Calculated properties

* cubic NaHgF3 (space group P213, no. 198): HSE06 calculated least direct gap 3.49 eV, calculated band gap with spin-orbit coupling 3.06 eV, calculated least direct gap with spin-orbit coupling 3.35 eV
* orthorhombic Sr2LaCu2GaO7 (space group Ima2, no. 46), temperature: 600 K: r²SCAN lattice thermal conductivity 1.8 W/(m K), isotopically pure lattice thermal conductivity 1.8 W/(m K), lattice thermal conductivity in 100 nm grains 1.6 W/(m K), lattice thermal diffusivity 0.61 mm²/s, isochoric heat capacity 2.92 MJ/(m³ K), heat capacity weighted anharmonic linewidth percent of frequency 6.3
* YCoGe (space group P4/nmm): HSE06 density of states within about 0.4 eV of the Fermi level 0.328 states/eV per atom
* NbVCu (space group P21/m): r²SCAN net moment 0.00 μB/atom
* tetragonal NpFeRh2 (space group P4/mmm, no. 123): r²SCAN absorption of a small sphere in water (400 to 700 nm) 12 μm²/μm³, absorption of a small sphere in water (700 to 1350 nm) 5.5 μm²/μm³
* rhombohedral LiErSe2 (space group R-3m, no. 166), (0001) facet, terminated by half a plane of Li over Se, from the bulk band edges: r²SCAN (remark: 4f levels left out) surface electron affinity 2.53 eV
* monoclinic SrCaGeS4 (space group P21/m, no. 11): r²SCAN distance to the next valence band 0.32 eV
* hexagonal CsNpTe2 (space group P63/mmc, no. 194): r2SCAN+rVV10 sizes of spin moments (with spin-orbit coupling, Np) 3.72 μB, net spin moment (with spin-orbit coupling) 3.88 μB per formula unit
* rhombohedral Cs4BeP2 (space group R-3m, no. 166), neutral Cs vacancy (V_Cs) (16-fold site), cell size N_atoms = 28: WC (remark: doubtful) net spin moment of the cell 0.000 μB, largest spin moment on one atom 0.000 μB
* melt-quenched amorphous (GeO2)0.5(SiO2)0.5: r2SCAN+rVV10 (remark: a learned potential made the glass) electronic dielectric constant 2.35, static dielectric constant 4.58
* tetragonal Ba5Pd2Au (space group I4/mcm, no. 140): r²SCAN reflectance (450 nm) 38 %, reflectance (550 nm) 55 %, reflectance (633 nm) 59 %, reflectance (650 nm) 59 %
* orthorhombic LiCuSbO4 (space group Imma, no. 74): r2SCAN+U energy of formation -1.59 eV/atom
* monoclinic SrIn4Bi2 (space group C2/m, no. 12), using the BaIn4Bi2 cell parameters: PET-OMAD-S (machine-learned potential) (remark: doubtful: it relaxed to a cell whose proportions differ from the given one's by over 8%) lowest optical phonon at the zone centre (negative if imaginary) 29.24 cm⁻¹
* orthorhombic LaO(O2) (space group Cmcm, no. 63): r²SCAN energy of formation -2.30 eV/atom
* wurtzite SiC, +1.5% shear, axes [1-100] and [11-20]: r²SCAN (remark: without LO-TO splitting) top optical phonon 847 cm-1; vs experiment: unstrained SiC (3C (zinc blende), F-43m): highest zone-centre phonon 797.5 cm⁻¹ (292 K, FTIR reflectance)
* tetragonal LaAu2O4 (space group I41/a, no. 88): SevenNet-l3i5 (machine-learned potential) lowest optical phonon at the zone centre (negative if imaginary) 86.98 cm⁻¹
* NdNi2As2 (space group I4/mmm): r²SCAN colour CIELAB (L*) 75, colour CIELAB (a*) 4, colour CIELAB (b*) 10, colour CIELAB (C*) 11
* In2AlF9 (space group P321): r²SCAN quadrupole coupling size (Al) 0.459 MHz, highest NQR line (Al) 0.138 MHz
* HgCd2Te3 (space group Cmc21), electrons: HSE06 + spin-orbit coupling Seebeck coefficient at 900 K (doping 1e+18 per cm³) -308 μV/K, Seebeck coefficient at 900 K (doping 1e+19 per cm³) -142 μV/K
* Zr5TaC6 (space group C2/m): r²SCAN shear modulus 190 GPa, Young's modulus 454 GPa
* YAl3Cl12 (space group P3112): r2SCAN+rVV10 field gradient Vzz (Y) 3.89 ×10²¹ V/m², field gradient's asymmetry (Y) 0.53
* orthorhombic Sr(OH)2 (space group Pnma, no. 62), hole-type charge carriers: r2SCAN + spin-orbit coupling Seebeck coefficient at 600 K (doping 1e+18 per cm³) 794 μV/K, Seebeck coefficient at 600 K (doping 1e+19 per cm³) 596 μV/K, Seebeck coefficient at 600 K (doping 1e+20 per cm³) 398 μV/K, Seebeck coefficient at 600 K (doping 1e+21 per cm³) 205 μV/K
* tetragonal WCo3Al2 (space group P4/mmm, no. 123), +1.5% (001) biaxial strain, out-of-plane dimension fixed: PET-OMat-S (machine-learned potential) energy relative to the unstrained cell 7.679 meV/atom, mean in-plane stress, positive in tension 6.535 GPa
* Sc6SbS5 (space group C2/m): r²SCAN elastic constant (C11) 166 GPa, elastic constant (C12) 52.9 GPa, elastic constant (C13) 70.3 GPa, elastic constant (C22) 165 GPa, elastic constant (C23) 70.1 GPa, elastic constant (C33) 150 GPa